According to r2SCAN+U, BaV(SO$_{4}$)$_{2}$ (R$\bar{3}$) has a net magnetization of 0.22 T. According to r2SCAN shifted to the HSE06 gap, LiSn(CO3)(PO4) (P21/m) has a n$_{∞}$ of 1.60, a high-frequency dielectric constant of 2.56, an index of refraction at 589 nm of 1.61, a zero-frequency electronic birefringence Δn(0) of 0.114, a birefringence at a wavelength of 589 nm of 0.119 and an Abbe number of 63. According to r²SCAN, PdAuZn2 (P4/mmm) has a theoretical band gap with SOC of 0.00 eV. At the r²SCAN level, the 119Sn nuclear gamma resonance (NGR) spectrum of Cm$_{2}$Sn$_{2}$O$_{7}$ (Fd$\bar{3}$m) shows a Sn Mössbauer isomer shift with respect to CaSnO$_{3}$ or SnO$_{2}$ of 0.13 mm/s, a Sn quadrupole splitting of -0.58 mm/s, a principal component of the electric field gradient at the tin site of 7.00 ×10²¹ V/m² and a Sn quadrupolar asymmetry parameter η$_{Q}$ of 0.00. At the r²SCAN level, LaWO$_{4}$F (C2/m) shows a bulk modulus B of 64 GPa. At the r²SCAN level, Pt$_{4}$AgTiCu$_{4}$ (Pmmm) (remark: without LO-TO splitting) shows a highest optical phonon frequency at Γ of 264 cm^-1. In experiments on As (Cmce), the band gap is 0.29 eV (quoted from a scanning tunnelling study). According to r2SCAN+D3(BJ), orthorhombic As (remark: doubtful: the gap is so narrow that the bands may be crossed or inverted) has a theoretical E$_{g}$ of 0.0 eV. At the PBEsol level, Mo$_{2}$V$_{2}$C$_{3}$ (R3m) shows a formation energy of -0.3 eV/atom. According to the study of a defect (r2SCAN, along one configuration coordinate), a Tl-for-Zn substitution (Tl$_{Zn}$) in ZnH$_{2}$C$_{4}$O$_{4}$ (C2/c) has a FWHM of the defect emission band at 300 K of 0.65 eV and a total Huang-Rhys (HR) factor of the defect centre of 14.9. At the r2SCAN shifted to the HSE06 gap level, Bi$_{2}$Al$_{4}$O$_{9}$ (Pbam) shows a n$_{∞}$ of 1.96, a high-frequency dielectric constant of 3.84, an index of refraction at 589 nm of 2.00, a zero-frequency electronic birefringence Δn(0) of 0.040, a birefringence at a wavelength of 589 nm of 0.040 and an Abbe number of 31. At the r2SCAN+rVV10 level, Hf(10$\bar{1}$1)/HfSiO$_{4}$(100) (remark: this method failed a lab check: work of separation) shows a work of separation of 1.84 J/m2. According to r²SCAN, ScAgAl (P-62m) has an interband contribution to ε$_{2}$ at 3 eV of 12 and an interband contribution to ε$_{2}$ at 5 eV of 6.5. At the r2SCAN+SOC level, holes in RuPS (P2$_{1}$/c) (remark: The undoped crystal's own electrons and holes change the coefficient by 10 μV/K or more up to 10¹⁸ per cm³ at 600 K and up to 10¹⁹ at 900 K, and the second set's often at heavier doping and lower temperature too. Those values hang on the gap, and on giving electrons and holes the same relaxation time. r2SCAN usually makes a gap too narrow. HSE06 gives these bands a gap of 1.23 eV) shows a maximum PF/τ at 300 K with a Seebeck coefficient of at least 100 μV/K in magnitude of 9.1 ×10¹⁰ W/(m K² s). According to r²SCAN, MgFeGe$_{4}$ (I4/mcm) has a formation energy of 0.1 eV/atom. According to r2SCAN+SOC, holes in LiBeAs (P4/nmm) has an absolute Seebeck coefficient S(T = 600 K) at doping level N = 1e+18 cm⁻³ of 617 μV K⁻¹, an absolute Seebeck coefficient S(T = 600 K) at doping level N = 1e+19 cm⁻³ of 420 μV K⁻¹, an absolute Seebeck coefficient S(T = 600 K) at doping level N = 1e+20 cm⁻³ of 230 μV K⁻¹ and an absolute Seebeck coefficient S(T = 600 K) at doping level N = 1e+21 cm⁻³ of 76 μV K⁻¹. According to r²SCAN, HfAu$_{5}$ (C2/m) has a CIE L* of 74, a redness (a*) of 3, a yellowness (b*) of 2 and a C* of 4. At the r²SCAN level, Mg$_{3}$AgAu (C2/m) shows a density of states at the Fermi energy including spin-orbit interaction of 0.28 per eV per atom. At the r²SCAN level, CrCo$_{2}$PdN (P4/mmm) shows a density of 8.513 g cm⁻³, an average nearest-neighbor distance ⟨d$_{NN}$⟩ of 2.069 Å, an a of 3.797 Å, a unit cell dimension c of 3.927 Å and a ⟨d⟩ from the Cr site to its 2 NNs of 1.964 Å. According to mBEEF, Sn$_{2}$Ge$_{3}$C (P3m1) (remark: doubtful: it includes the strain energy of another functional's geometry) has a formation energy of 0.4 eV/atom. At the MACE-MPA-0 (machine-learned potential) level, ScOs$_{2}$Ge$_{2}$ (I4/mmm) shows a G$_{Hill}$ of 35.69 GPa, an E$_{VRH}$ of 99.51 GPa, a second-order elastic constant C$_{11}$ of 203.6 GPa, a second-order elastic constant C$_{12}$ of 113.5 GPa, a second-order elastic constant C$_{13}$ of 141.4 GPa and a second-order elastic constant C$_{33}$ of 222.9 GPa. At the r2SCAN+U level, NiPtO2 (R-3m) shows a modulus of rigidity of 84.8 GPa, a Young's modulus of 223 GPa, a Poisson's coefficient ν of 0.31, a density of 11 g cm⁻³, a K of 187 GPa and a universal elastic anisotropy (A$_{U}$) of 1.1. According to r²SCAN, Sr2Ag5Ga2 (P4/mmm) has a principal component of the electric field gradient at the gallium site of 3.87 ×10²¹ V/m², a Ga quadrupolar asymmetry parameter η$_{Q}$ of 0.00, an absolute value of the nuclear quadrupole coupling constant of gallium of 16.0 MHz and a highest Ga NQR frequency of 8.01 MHz. According to r²SCAN, Pd2Ag3Au2 (C2/m) has a principal component of the electric field gradient at the palladium site of 0.45 ×10²¹ V/m², a Pd quadrupolar asymmetry parameter η$_{Q}$ of 0.75, an absolute value of the nuclear quadrupole coupling constant of palladium of 7.12 MHz and a highest Pd NQR frequency of 1.96 MHz. At the dielectric-dependent PBE0 level, a-Zn$_{0.7}$Y$_{0.3}$O$_{0.7}$N$_{0.3}$ on top of 4H-SiC (remark: a learned potential made the glass) shows a theoretical insulator band gap of 2.683 eV.